{"formula": "B4U", "sg": "P4/mbm, #127", "xc": "r²SCAN+D4", "lattice constant a [Å]": 7.073, "lattice constant c [Å]": 3.994, "observed": "a = 7.08, c = 3.98 Å (D1e)"}
{"formula": "As3GeRh6Sr", "sg": "P-6m2, #187", "case": "P on the As site, 1 in 9", "xc": "r²SCAN", "lattice constant a [Å]": 7.214, "lattice constant c [Å]": 3.821, "mean distance from the doped site to its 6 nearest neighbours [Å]": 2.466, "change in volume per atom [%]": -0.710}
{"formula": "Cd3Cs2Te4", "sg": "Ibam, #72", "xc": "rVV10", "lattice constant a [Å]": 6.817, "lattice constant b [Å]": 13.313, "lattice constant c [Å]": 15.517, "observed": "a = 6.667, b = 13.01, c = 15.39 Å (diffraction, on the paper's own axes)"}
{"formula": "CaO6V2", "sg": "C2/m, #12", "xc": "vdW-DF-cx", "lattice constant a [Å]": 9.968, "lattice constant b [Å]": 3.637, "lattice constant c [Å]": 7.126, "cell angle β [degrees]": 104.28, "observed": "a = 10.063, b = 3.674, c = 7.04 Å (powder, synchrotron X-ray diffraction, on the paper's own axes)"}
{"formula": "cubic diamond (C)", "xc": "r²SCAN", "lattice constant a [Å]": 3.559, "observed": "a = 3.56 Å (diamond, 298 K)"}
{"formula": "BaVMnP2", "sg": "I-4m2", "xc": "GGA-PBEsol", "remark": "doubtful", "lattice constant a [Å]": 3.777, "lattice constant c [Å]": 13.06, "density [g/cm³]": 5.442, "mean distance to the nearest neighbour [Å]": 2.522, "shortest distance from Ba to its first shell of neighbours [Å]": 3.272, "longest distance from Ba to its first shell of neighbours [Å]": 3.272}
{"formula": "V5Mn4Cu", "sg": "P4/mmm", "case": "at 9 GPa", "xc": "r²SCAN", "lattice constant a [Å]": 2.838, "lattice constant c [Å]": 14.20, "density [g/cm³]": 7.807, "mean distance to the nearest neighbour [Å]": 2.444, "shortest distance from Cu to its first shell of neighbours [Å]": 2.514, "longest distance from Cu to its first shell of neighbours [Å]": 2.862}
{"formula": "FeMnO3", "sg": "P21/m, #11", "case": "at 12 GPa", "xc": "r²SCAN", "lattice constant a [Å]": 5.159, "lattice constant b [Å]": 2.848, "lattice constant c [Å]": 6.551, "density [g/cm³]": 5.554, "mean distance to the nearest neighbour [Å]": 1.894, "shortest distance from O to its first shell of neighbours [Å]": 1.853, "observed": "FeMnO3 (bixbyite, Ia-3) at ambient pressure: density = 4.945 g/cm³"}